Simulation summary

compound & symmetry & system & method & remark & static dielectric constant κ & lab value \\
\hline
trigonal Tl$_{2}$HfF$_{6}$ & P$\bar{3}$m1 & - & DFT-r2SCAN & - & 25.7 & - \\
monoclinic GaBr$_{2}$O$_{4}$(ClO$_{2}$) & P2$_{1}$ & - & DFT-r2SCAN & - & 6.1 & - \\
monoclinic HgBO$_{2}$ & C2 & - & DFT-HSE06 & - & 7.9 & - \\
cubic Sn$_{3}$SeS$_{2}$ & P2$_{1}$3 & - & DFT-r2SCAN & - & 18.9 & - \\
huntite-type HoGa$_{3}$(BO$_{3}$)$_{4}$ & - & - & DFT-r2SCAN & - & 14.6 & - \\
rhombohedral ZrVO$_{3}$(PO$_{4}$) & R$\bar{3}$ & - & DFT-r2SCAN & - & 10.6 & - \\
tetragonal YScInN$_{3}$ & I4mm & - & DFT-PBEsol & doubtful & 79.9 & - \\
rhombohedral Na$_{2}$CuSbBr$_{6}$ & R3 & - & r²SCAN+rVV10 & - & 8.7 & - \\
BiTeI & F-43m & - & r²SCAN+rVV10 & - & 21.2 & - \\
MoSe2 & P63/mmc & - & HSE06+D3 & - & 13.7 & static permittivity = 17.8 (2H, in the basal plane, infrared reflectivity) \\
KScS2 & R-3m & - & r²SCAN+rVV10 & - & 12.6 & - \\
tetragonal Zn$_{3}$SeTe$_{2}$ & I$\bar{4}$m2 & [001] axis strained uniaxially by -1.2% & DFT-PBEsol & doubtful & 11.4 & - \\
antifluorite K2Se & Fm-3m & -1.5% biaxial strain in the (001) plane & DFT-PBEsol & - & 6.0 & - \\
tetragonal ordered BaZr$_{0.5}$Ti$_{0.5}$O$_{3}$ & P4mm & (001) plane strained biaxially by +1.5% & DFT-PBEsol & - & 148.1 & - \\
cubic LiTiNiGa & F$\bar{4}$3m & - & r²SCAN+rVV10 & - & 31.9 & - \\
monoclinic Nd$_{2}$MgTi$_{4}$O$_{12}$ & Pm & - & DFT-r2SCAN & - & 37.9 & - \\
tetragonal AlNO$_{4}$ & I$\bar{4}$ & - & DFT-PBEsol & - & 5.2 & - \\
trigonal Mg$_{3}$SSe$_{2}$ & P3m1 & - & DFT-PBE & - & 7.1 & - \\
double perovskite barium lutetium tantalate & - & - & DFT-r2SCAN & - & 37.9 & - \\
rh-indium(III) oxide & - & (0001) plane strained biaxially by -1.6% & DFT-PBEsol & doubtful & 12.2 & - \\
tetragonal ordered In$_{0.25}$Ga$_{0.25}$Al$_{0.5}$N & I$\bar{4}$ & uniaxial ε_[100] = +2.4%, ε$_{⊥}$ = 0 & r²SCAN+D3(BJ)-ATM & - & 9.8 & - \\
rhombohedral molybdenum(VI) oxide & R3c & - & DFT-r2SCAN & - & 20.0 & MoO3 (Pnma): static permittivity = 20 (300 K, average over directions) \\
sinoite (disilicon dinitride oxide) & - & [100] axis strained uniaxially by +1.2% & DFT (LDA) & - & 6.2 & unstrained Si2N2O (Cmc21): static permittivity = 6.17 (dielectric measurement at 1 MHz) \\
orthorhombic lithium metatitanate & Imm2 & - & DFT-r2SCAN & - & 48.7 & Li2TiO3 (phase not stated): static permittivity = 24.01 (ceramic, microwave, sintered with LiF aid at 950 C) \\
rhombohedral Ca$_{2}$PdTe & R$\bar{3}$m & - & r²SCAN+rVV10 & - & 18.9 & - \\
monoclinic Na$_{3}$Y(BO$_{3}$)$_{2}$ & P2$_{1}$/c & - & DFT-r2SCAN & - & 9.1 & - \\
monoclinic lanthanum metaborate & C2/c & - & DFT-r2SCAN & - & 8.9 & - \\
Ruddlesden-Popper K$_{3}$Zn$_{2}$F$_{7}$ & - & - & DFT-r2SCAN & - & 7.5 & - \\
fluorite-type silica & - & - & DFT-PBEsol & - & 35.1 & SiO2 (amorphous, vitreous silica): static permittivity = 3.8 (293 K) \\
hexagonal K$_{2}$GeCl$_{6}$ & P6$_{3}$mc & - & DFT-r2SCAN & - & 8.1 & - \\
orthorhombic CsHgScSe$_{3}$ & Cmcm & - & DFT-r2SCAN & - & 34.8 & - \\
cubic CdPb$_{3}$F$_{8}$ & Pm$\bar{3}$m & - & DFT-PBE & - & 22.8 & - \\